Computed values

r2SCAN predicts that Cr3Si-type Nb3Sb has a highest phonon frequency ω_max of 259 cm-1, a phonon band center of 170 cm-1, a Debye temperature θD from the average phonon frequency of 327 K, a width of the largest phonon bandgap of 0 cm-1, a ZPE of 31.7 meV atom⁻¹ and a specific heat at constant volume at 298 K of 0.235 J g⁻¹ K⁻¹. In the lab, it shows a Debye temperature of 345 K (by calorimetry).

r2SCAN gives G-phase Mg6Ni16Si7 a highest phonon frequency ω_max of 435 cm-1, a phonon band center of 238 cm-1, a Debye temperature θD from the average phonon frequency of 457 K, a width of the largest phonon bandgap of 32 cm-1, a ZPE of 44.3 meV atom⁻¹ and a specific heat at constant volume at 298 K of 0.501 J g⁻¹ K⁻¹.

r2SCAN gives Gd3BiO7 (Cmcm) a highest phonon frequency ω_max of 696 cm-1, a phonon band center of 298 cm-1, a Debye temperature θD from the average phonon frequency of 571 K, a width of the largest phonon bandgap of 0 cm-1, a ZPE of 55.3 meV atom⁻¹ and a specific heat at constant volume at 298 K of 0.284 J g⁻¹ K⁻¹.

r²SCAN+rVV10 predicts that In1 K3 P2 (Ibam, #72) has a highest phonon frequency ω_max of 286 cm-1, a highest zone-centre LO frequency of 286 cm-1, a phonon band center of 141 cm-1, a Debye temperature θD from the average phonon frequency of 271 K, a width of the largest phonon bandgap of 8 cm-1 and a ZPE of 26.3 meV atom⁻¹.

r²SCAN+rVV10 gives C2H8ONI (P-1, #2) a highest phonon frequency ω_max of 3507 cm-1, a highest zone-centre LO frequency of 3507 cm-1, a phonon band center of 1276 cm-1, a Debye temperature θD from the average phonon frequency of 2447 K, a width of the largest phonon bandgap of 1368 cm-1 and a ZPE of 237.3 meV atom⁻¹.

r2SCAN predicts that LiAg3Ru2O6 (C2/m) (remark: may be too low, without LO-TO splitting) has a highest phonon frequency ω_max of 635 cm-1.

r2SCAN predicts that B2 ErZn (Pm-3m) has a highest phonon frequency ω_max of 147 cm-1, a phonon band center of 101 cm-1, a Debye temperature θD from the average phonon frequency of 193 K, a width of the largest phonon bandgap of 0 cm-1, a ZPE of 18.7 meV atom⁻¹ and a specific heat at constant volume at 298 K of 0.210 J g⁻¹ K⁻¹.

r²SCAN+U+rVV10 predicts that Co1 Mn5 O12 (C2/m, #12) has a highest phonon frequency ω_max of 696 cm-1, a highest zone-centre LO frequency of 696 cm-1, a phonon band center of 448 cm-1, a Debye temperature θD from the average phonon frequency of 859 K, a width of the largest phonon bandgap of 11 cm-1 and a ZPE of 83.3 meV atom⁻¹.

r²SCAN+rVV10 predicts that As2 Au3 Na2 Rb1 (R-3m, #166) has a highest phonon frequency ω_max of 246 cm-1, a highest zone-centre LO frequency of 246 cm-1, a phonon band center of 107 cm-1, a Debye temperature θD from the average phonon frequency of 205 K, a width of the largest phonon bandgap of 35 cm-1 and a ZPE of 19.8 meV atom⁻¹.

r2SCAN predicts that La3CuSiS7 (P63) has a highest phonon frequency ω_max of 561 cm-1, a highest zone-centre LO frequency of 560 cm-1, a phonon band center of 212 cm-1, a Debye temperature θD from the average phonon frequency of 408 K, a width of the largest phonon bandgap of 96 cm-1 and a ZPE of 39.5 meV atom⁻¹.

r²SCAN+U gives In1 O6 Sr2 W1 (P21/c, #14) a highest phonon frequency ω_max of 804 cm-1, a phonon band center of 302 cm-1, a Debye temperature θD from the average phonon frequency of 580 K, a width of the largest phonon bandgap of 61 cm-1, a ZPE of 56.3 meV atom⁻¹ and a specific heat at constant volume at 298 K of 0.357 J g⁻¹ K⁻¹.

r²SCAN+rVV10 predicts that Mg4 S1 Se2 Te1 (P-4m2, #115) has a highest phonon frequency ω_max of 369 cm-1, a highest zone-centre LO frequency of 368 cm-1, a phonon band center of 197 cm-1, a Debye temperature θD from the average phonon frequency of 378 K, a width of the largest phonon bandgap of 32 cm-1 and a ZPE of 36.7 meV atom⁻¹.